Calculated properties

formula  method  harmonic isochoric heat capacity at 298 K from r2SCAN with a Hubbard U correction [J/(mol K)]  lab value
orthorhombic TiCaO3  r2SCAN+U, harmonic, at constant volume  97.0  heat capacity 98 J/(mol K) (298 K)